First-principles data

| formula | symmetry | measured | theory | result |
|---|---|---|---|---|
| V3O4F2 | Pc, monoclinic | - | r2SCAN+U shifted to the HSE06 gap | static index of refraction (electronic only) 2.52; clamped-ion dielectric permittivity ε(∞) 6.37; refractive index at 589 nm 3.37; zero-frequency electronic birefringence Δn(0) 0.206; birefringence (λ = 589 nm) 0.289; direct-transition absorption onset at α = 1 × 10⁴ cm⁻¹ 1.86 eV |
| C4H5CdN2O4P | P21/c, monoclinic | - | r2SCAN+rVV10 shifted to the HSE06 gap | static index of refraction (electronic only) 1.72; clamped-ion dielectric permittivity ε(∞) 2.96; refractive index at 589 nm 1.75; zero-frequency electronic birefringence Δn(0) 0.121; birefringence (λ = 589 nm) 0.136; Abbe number Vd 30 |
| NaMgSbCl6 | P-31c, trigonal | - | r2SCAN+rVV10 shifted to the HSE06 gap | static index of refraction (electronic only) 1.93; clamped-ion dielectric permittivity ε(∞) 3.74; refractive index at 589 nm 2.00; zero-frequency electronic birefringence Δn(0) 0.052; birefringence (λ = 589 nm) 0.056; Abbe number Vd 18 |
| CsRbBiF6 | P-31c, trigonal | - | r2SCAN shifted to the HSE06 gap | static index of refraction (electronic only) 1.48; clamped-ion dielectric permittivity ε(∞) 2.20; refractive index at 589 nm 1.50; zero-frequency electronic birefringence Δn(0) 0.019 |
| Ac2O3 (actinium(III) oxide) | P-3m1, trigonal | - | r2SCAN shifted to the HSE06 gap | static index of refraction (electronic only) 2.01; clamped-ion dielectric permittivity ε(∞) 4.02; refractive index at 589 nm 2.04; zero-frequency electronic birefringence Δn(0) 0.009; birefringence (λ = 589 nm) 0.010; Abbe number Vd 40 |
| Ba3NiOs2O9 | P-3m1, trigonal | - | r2SCAN+U shifted to the HSE06 gap | static index of refraction (electronic only) 2.50; clamped-ion dielectric permittivity ε(∞) 6.26; refractive index at 589 nm 2.82; zero-frequency electronic birefringence Δn(0) 0.005; birefringence (λ = 589 nm) 0.034; direct-transition absorption onset at α = 1 × 10⁴ cm⁻¹ 2.50 eV |
| Ba3U2O7 | C2, monoclinic | - | r2SCAN+U shifted to the HSE06 gap | static index of refraction (electronic only) 2.08; clamped-ion dielectric permittivity ε(∞) 4.31; refractive index at 589 nm 2.29; zero-frequency electronic birefringence Δn(0) 0.014; birefringence (λ = 589 nm) 0.116; direct-transition absorption onset at α = 1 × 10⁴ cm⁻¹ 2.06 eV |
| Ba6Sn2N | P21/c, monoclinic | - | r2SCAN shifted to the HSE06 gap | static index of refraction (electronic only) 4.01; clamped-ion dielectric permittivity ε(∞) 16.1; refractive index at 589 nm 2.90; zero-frequency electronic birefringence Δn(0) 0.050; birefringence (λ = 589 nm) 0.150; direct-transition absorption onset at α = 1 × 10⁴ cm⁻¹ 0.51 eV |
| La3CuSiSe7 | P63 | - | r2SCAN+rVV10 shifted to the HSE06 gap | static index of refraction (electronic only) 2.70; clamped-ion dielectric permittivity ε(∞) 7.32; refractive index at 589 nm 2.94; zero-frequency electronic birefringence Δn(0) 0.083; birefringence (λ = 589 nm) 0.120; direct-transition absorption onset at α = 1 × 10⁴ cm⁻¹ 2.78 eV |
| Rb2MnGeTe4 | I-42m | - | r2SCAN+rVV10 shifted to the HSE06 gap | static index of refraction (electronic only) 2.56; clamped-ion dielectric permittivity ε(∞) 6.57; refractive index at 589 nm 3.10; zero-frequency electronic birefringence Δn(0) 0.305; birefringence (λ = 589 nm) 0.644; direct-transition absorption onset at α = 1 × 10⁴ cm⁻¹ 1.80 eV |
| DyTaO4 | C2/c | DyTaO4 (M'-type fergusonite, P2/a, P2/c): electronic permittivity 4.66 (ceramic, 300 K, infrared reflectivity fit) | r2SCAN shifted to the HSE06 gap | static index of refraction (electronic only) 2.04; clamped-ion dielectric permittivity ε(∞) 4.17; refractive index at 589 nm 2.08; zero-frequency electronic birefringence Δn(0) 0.090; birefringence (λ = 589 nm) 0.098; Abbe number Vd 44 |
| Ba2ScRuO6 | Fm-3m | - | r2SCAN shifted to the HSE06 gap | static index of refraction (electronic only) 2.36; clamped-ion dielectric permittivity ε(∞) 5.59; refractive index at 589 nm 2.57; direct-transition absorption onset at α = 1 × 10⁴ cm⁻¹ 2.77 eV; calculated onset–gap separation (E_onset − E_gap) 0.77 eV; direct-transition absorption onset at α = 10 × 10⁴ cm⁻¹ 2.85 eV |
| CsCoTiSe3 | P21/m, monoclinic | - | r2SCAN+rVV10 shifted to the HSE06 gap | static index of refraction (electronic only) 3.19; clamped-ion dielectric permittivity ε(∞) 10.1; refractive index at 589 nm 3.03; zero-frequency electronic birefringence Δn(0) 1.004; birefringence (λ = 589 nm) 0.171; direct-transition absorption onset at α = 1 × 10⁴ cm⁻¹ 0.98 eV |
| AgCu4F7 | Imm2, orthorhombic | - | r2SCAN shifted to the HSE06 gap | static index of refraction (electronic only) 2.37; clamped-ion dielectric permittivity ε(∞) 5.62; refractive index at 589 nm 1.85; zero-frequency electronic birefringence Δn(0) 0.798; birefringence (λ = 589 nm) 0.891; direct-transition absorption onset at α = 1 × 10⁴ cm⁻¹ 1.59 eV |